Calculated properties

Compound & Symmetry & System & Method & Remark & Result & experiment \\
\hline
TaVGe & Imma & - & r2SCAN+SOC & - & volume per atom 15.0 Å^3/atom & - \\
chalcopyrite LiGaTe2 & I-42d & on the r2SCAN+rVV10 structure & an optimally tuned hybrid with spin-orbit coupling & - & calculated minimum vertical gap between the valence and conduction bands 2.85 eV & band gap 2.31 eV (chalcopyrite) \\
AgCr$_{2}$Te$_{4}$(111) & Fd$\bar{3}$m & outermost layer Cr, subsurface Ag and, on the other side, outermost layer Ag, subsurface 3 Te & r2SCAN+rVV10 & - & average surface energy of the two slab faces 0.71 J m⁻²; average of the principal surface stresses (mean of both faces, tension positive) 0.3 N/m & - \\
Cd$_{2}$ZnTe$_{3}$ & Imm2 & - & r2SCAN+rVV10 & - & enthalpy of formation -0.52 eV atom⁻¹ & - \\
MnSe$_{2}$ & R$\bar{3}$m & - & r2SCAN with spin–orbit coupling & - & magnetocrystalline anisotropy K 0.97 MJ/m³; magnetic anisotropy ΔE 0.39 meV per magnetic atom; magnetocrystalline anisotropy field μ₀H_A 4.5 T; dimensionless magnetic hardness (κ) 2.03; theoretical maximum energy product 59 kJ/m³; spin magnetization 0.54 T & MnSe2 (P-3m1): saturation moment per atom 1.3 μB (monolayer, film, approximate, MBE-grown on GaSe-seeded GaAs) \\
Be$_{4}$Sn$_{2}$O$_{7}$ & P6$_{3}$mc & - & r²SCAN & - & volume per atom 9.3 Å^3/atom & - \\
Ba$_{2}$Cd$_{2}$As$_{3}$ & C2/m & holes & r2SCAN with spin–orbit coupling & The undoped crystal's own electrons and holes change the coefficient by 10 μV/K or more up to 10¹⁹ per cm³ at 600 K and up to 10¹⁹ at 900 K, and the second set's often at heavier doping and lower temperature too. Those values, of which some even have their sign reversed, hang on the gap, and on giving electrons and holes the same relaxation time. r2SCAN usually makes a gap too narrow. HSE06 gives these bands a gap of 0.65 eV & (S²σ/τ)_max at room temperature 7.0 ×10¹⁰ W/(m K² s); (S²σ/τ)_max at T = 600 K 12 ×10¹⁰ W/(m K² s); (S²σ/τ)_max at T = 900 K 15 ×10¹⁰ W/(m K² s) & - \\
cinnabar (HgS) & P3221 & -1.5% biaxial strain in the (11-20) plane & HSE06+D3 & doubtful: two programs disagree under rev-vdW-DF2 & cell length a 4.240 Å; longest center-to-vertex distance in the Hg coordination polyhedron 2.369 Å & unstrained HgS (P3121): a = 4.145, c = 9.496 Å \\
HfFe$_{4}$In & F$\bar{4}$3m & - & r²SCAN & - & abs. cross section per particle volume (small sphere in water, 400–700 nm) 15 μm²/μm³; abs. cross section per particle volume (small sphere in water, 700–1350 nm) 5.3 μm²/μm³ & - \\
Rh$_{2}$CuSi & Fm$\bar{3}$m & - & r²SCAN & - & mean atoms-in-molecules (AIM) basin volume for Rh 15.0 Å³; mean atoms-in-molecules (AIM) basin volume for Cu 9.6 Å³; mean atoms-in-molecules (AIM) basin volume for Si 10.2 Å³ & - \\
Sc$_{3}$Ni$_{4}$Sn$_{4}$ & Immm & - & r²SCAN & - & imaginary part of the interband dielectric function at 0.5 eV 44; imaginary part of the interband dielectric function at 0.75 eV 42; imaginary part of the interband dielectric function at 1 eV 36; imaginary part of the interband dielectric function at 1.25 eV 26; imaginary part of the interband dielectric function at 1.5 eV 18; imaginary part of the interband dielectric function at 2 eV 16 & - \\
NaSrMgGaSe$_{4}$ & I$\bar{4}$ & - & r²SCAN & - & volume per atom 26.2 Å^3/atom & - \\